Crystal & Symmetry & Case & Method & Remark & Result & expt. \\
\hline
EuSi$_7$N$_{10}$ & Pc & - & DFT (r2SCAN) & - & saturation magnetic polarisation J$_s$ 0.38 T & - \\
Sr$_2$CuP$_2$O$_8$ & C2/m & neutral interstitial O, 26-atom cell, μ$_i$ = μ$_i$(pure element) & DFT (PBEsol) & not the ground state & formation enthalpy 1.65 eV & - \\
YPt3Cu2 & P6/mmm & - & DFT (r2SCAN) & - & number of 4d electrons per yttrium atom in filled states 1.9; Y 4d-band center vs. E$_F$ (occupied states) -3.25 eV; number of 5d electrons per platinum atom in filled states 9.1; Pt 5d-band center vs. E$_F$ (occupied states) -3.43 eV; number of 3d electrons per copper atom in filled states 9.7; Cu 3d-band center vs. E$_F$ (occupied states) -2.87 eV & - \\
Sr2AuZn4Si3 & P-4m2 & - & DFT (r2SCAN) & - & reflectivity for light of wavelength 450 nm 54 %; reflectivity for light of wavelength 550 nm 49 %; reflectivity for light of wavelength 633 nm 43 %; reflectivity for light of wavelength 650 nm 43 % & - \\
InGeSiP & Cc & - & r2SCAN+rVV10 & - & formation enthalpy -0.11 eV per atom & - \\
2H-silver gallium oxide & P6$_3$/mmc & - & PBEsol+D3 & - & volume per atom 11.9 Å^3/atom & AgGaO2 (Pna21): volume = 13.59 Å³/atom (293 K, diffraction) \\
ScPt$_2$In$_2$ & Pmmn & - & DFT (r2SCAN) & - & bare conduction-electron plasma energy E$_p$ 4.95 eV; minimum principal-axis bare plasma energy ħω_p,min 3.34 eV; lowest plasmon frequency 12.42 eV; −ε$_1$/ε$_2$ at 633 nm 0.04; total solar absorptance of an opaque surface 39 %; daylight transmittance of a 10 nm film 27 % & - \\
TaPt$_6$Cu$_5$ & Cmmm & - & DFT (r2SCAN) & - & Drude plasma energy ħΩ_p 4.81 eV; square root of the mean-square Fermi velocity 6.18 ×10⁵ m/s; ρ$_0$ × λ 13.9 ×10⁻¹⁶ Ω m²; ω$_p$,min 4.50 eV; max. plasma freq. 5.05 eV; ρ × λ (best axis) 12.9 ×10⁻¹⁶ Ω m² & - \\
Ce$_4$Mn$_4$SiGe$_3$ & I4mm & P = 5 GPa & DFT (PBEsol) & - & mean density of states in a window of roughly ±0.4 eV centred on E$_F$ 1.900 states/eV per atom & - \\
aluminium sulfide & C2/m & -3% biaxial strain parallel to (001), zero out-of-plane strain & MACE-MPA-0+D3(BJ) (machine-learned potential) & - & frequency of the lowest Γ-point optical mode (negative values denote imaginary frequencies) 50.57 cm^-1 & - \\
Be$_4$Se$_3$O & P$\bar{4}$3m & - & DFT (PBEsol) & - & volume per atom 13.9 Å^3/atom & - \\
ScNi5P2 & Immm & - & DFT (r2SCAN) & - & interband ε$_2$ at 0.5 eV 64; interband ε$_2$ at 0.75 eV 45; interband ε$_2$ at 1 eV 34; interband ε$_2$ at 1.25 eV 30; interband ε$_2$ at 1.5 eV 24; interband ε$_2$ at 2 eV 15 & - \\